Calculated properties

- VSb3O22S4 (space group P1, #1): HSE theoretical Eg 3.05 eV
- Pt3Cd (space group Pm-3m), on the lattice of Pt3Ag: DFT-LDA theoretical Eg 0.00 eV
- Ga3Al2AsSb4 (space group Imm2): GW (G₀W₀@HSE06) theoretical Eg 1.18 eV
- SrAg5 (space group F-43m): GGA-PBEsol theoretical Eg 0.00 eV
- KGe3AsP2 (space group Pmc2_1, #26): HSE theoretical Eg 1.62 eV
- HfRaS3 (space group Pm-3m, #221): HSE theoretical Eg 1.53 eV
- CdSn5Se6 (space group C2/m, #12): HSE theoretical Eg 0.37 eV
- Zn4FrP3 (space group P4/mmm, #123): HSE theoretical Eg 0.85 eV
- Mg25K4 (space group I-43m, #217): r²SCAN theoretical Eg 0.00 eV
- Zn2HgCdS4 (space group C2, #5): GGA-PBEsol theoretical Eg 0.97 eV
- MnSrOSe (space group P2_1/m, #11): HSE theoretical Eg 2.97 eV
- Mg3SrGe2 (space group Pn-3m, #224): r²SCAN theoretical Eg 0.38 eV
- L12 SnNi3 (space group Pm-3m, #221), +1.6% uniaxial strain along [001]: HSE theoretical Eg 0.00 eV [experiment: unstrained SnNi3 (P63/mmc): band gap = 0 eV (metallic, no gap)]
- SnHgCu2Se3Te (space group Cm, #8), -0.5% biaxial strain in the (010) plane: HISS+SOC (remark: doubtful) theoretical Eg 0.49 eV
- chalcopyrite zinc tin phosphide (space group I-42d, #122): OFR2 theoretical Eg 0.95 eV [experiment: band gap = 1.45 eV (298 K)]
- Pb3(B3O7)(NO3) (space group Pnma): vdW-DF3-opt2 theoretical Eg 2.97 eV